DFT results

Crystal  System  measured  Functional  V/N [Å^3/atom]
rutile IrO<sub>2</sub>  uniaxial strain ∥ [100]: +2%  unstrained IrO2 (P42/mnm): volume = 10.68 Å³/atom (diffraction)  HISS+SOC  10